Computed values

We ran DFT-HSE06 on Na3H2At in I4/mmm and found that its calculated minimum vertical gap between the valence and conduction bands is 4.47 eV, its calculated E_gap with SO coupling is 3.69 eV and its calculated minimum direct band gap with spin-orbit coupling is 3.99 eV.
When the copper fluoride CuF2 in C2/m is calculated with DFT-HSE06, the calculated minimum vertical gap between the valence and conduction bands is 4.04 eV.
We ran DFT-HSE06 on the silver scandium selenide AgScSe2 in Cm and found that its calculated minimum vertical gap between the valence and conduction bands is 2.19 eV and its calculated E_gap with SO coupling is 1.31 eV.
When ZnGa2Se4 (defective stannite, I-42m) is measured, the band gap is 2.32 eV (single crystal, 298 K, optical absorption). When ZnGa2Se4 (phase not stated) is measured, the band gap is 2.2 eV (298 K, approximate). When ZnGa2Se4 in P-42m is calculated with DFT-HSE06, the calculated minimum vertical gap between the valence and conduction bands is 2.18 eV, the calculated E_gap with SO coupling is 2.04 eV and the calculated minimum direct band gap with spin-orbit coupling is 2.04 eV.
When Ba2TeS4 in P21/m is calculated with DFT-HSE06, the calculated minimum vertical gap between the valence and conduction bands is 2.21 eV, the calculated E_gap with SO coupling is 2.19 eV and the calculated minimum direct band gap with spin-orbit coupling is 2.19 eV.
We ran G0W0 from PBE on δ-CsPbI3 (at the r2SCAN+rVV10 geometry) and found that its calculated minimum vertical gap between the valence and conduction bands is 3.81 eV.
When the cesium strontium lead chloride Cs3SrPb2Cl9 in P-3m1 is calculated with DFT-HSE06, the calculated minimum vertical gap between the valence and conduction bands is 4.18 eV, the calculated E_gap with SO coupling is 3.19 eV and the calculated minimum direct band gap with spin-orbit coupling is 3.19 eV.
When AlSb2Te2BrCl4 in C2/c is calculated with DFT-HSE06, the calculated minimum vertical gap between the valence and conduction bands is 1.16 eV, the calculated E_gap with SO coupling is 0.95 eV and the calculated minimum direct band gap with spin-orbit coupling is 0.95 eV.
We ran DFT-HSE06 on C28H22N4 in P-1 and found that its calculated minimum vertical gap between the valence and conduction bands is 2.61 eV and its calculated E_gap with SO coupling is 2.59 eV.
When SrVN2 in P21/c is calculated with DFT-HSE06, the calculated minimum vertical gap between the valence and conduction bands is 1.48 eV and the calculated E_gap with SO coupling is 1.46 eV.
When the cesium thallium indium oxide Cs2TlInO4 in I-4 is calculated with DFT-r2SCAN, the calculated minimum vertical gap between the valence and conduction bands is 1.62 eV.
When Ba2ZrTeO6 in R3m is calculated with DFT-r2SCAN, the calculated minimum vertical gap between the valence and conduction bands is 2.57 eV.
In experiments on CaTa4O11 (P6322), the band gap is 4.5 eV (optical transmission). When calciotantite (CaTa4O11) (at the r2SCAN geometry) is calculated with HISS, the calculated minimum vertical gap between the valence and conduction bands is 6.01 eV.
When CsBa2IO6 in R-3 is calculated with DFT-HSE06, the calculated minimum vertical gap between the valence and conduction bands is 4.92 eV, the calculated E_gap with SO coupling is 4.51 eV and the calculated minimum direct band gap with spin-orbit coupling is 4.93 eV.
When Ba2Ca2(PO4)2(SeO3) in P2_1/c is calculated with DFT-HSE06, the calculated minimum vertical gap between the valence and conduction bands is 6.30 eV.
When Yb2(C3H2O6)3·6H2O in R32 is calculated with r²SCAN+rVV10, the calculated minimum vertical gap between the valence and conduction bands is 0.62 eV and the calculated E_gap with SO coupling is 0.68 eV.
When the silver platinum sulfide AgPt2S4 in P2/m is calculated with GW (G0W0 from r²SCAN), the calculated minimum vertical gap between the valence and conduction bands is 1.45 eV, the Z_VBM is 0.74, the renormalisation factor Z at the conduction-band minimum is 0.76, the calculated E_gap with SO coupling is 0.99 eV and the calculated minimum direct band gap with spin-orbit coupling is 1.46 eV.
When EuAtBr in Pnma is calculated with DFT-HSE06, the calculated minimum vertical gap between the valence and conduction bands is 3.12 eV.
We ran DFT-HSE06 on Cs3LaNp2Se6 in C2/m and found that its calculated minimum vertical gap between the valence and conduction bands is 1.84 eV.
When PbAs2O6 in P-31m is calculated with DFT-HSE06, the calculated minimum vertical gap between the valence and conduction bands is 4.24 eV, the calculated E_gap with SO coupling is 3.67 eV and the calculated minimum direct band gap with spin-orbit coupling is 4.05 eV.
When MgP2 in Cmce is calculated with DFT-HSE06, the calculated minimum vertical gap between the valence and conduction bands is 1.30 eV and the calculated E_gap with SO coupling is 1.30 eV.
We ran GW (G0W0 from r²SCAN) on HfP2O6F2 in P-3m1 and found that its calculated minimum vertical gap between the valence and conduction bands is 8.43 eV, its Z_VBM is 0.80, its renormalisation factor Z at the conduction-band minimum is 0.84, its calculated E_gap with SO coupling is 8.40 eV and its calculated minimum direct band gap with spin-orbit coupling is 8.40 eV.
When InAsTe3 in P2_1/m is calculated with DFT-HSE06, the calculated minimum vertical gap between the valence and conduction bands is 0.43 eV, the ρ_calc is 6.11 g cm⁻³ and the signed distance to the hull of all other phases (positive above) is 51 meV/atom.
We ran DFT-r2SCAN on Ca2Mg(AsO4)2·2H2O in P2_1/c and found that its calculated minimum vertical gap between the valence and conduction bands is 4.99 eV.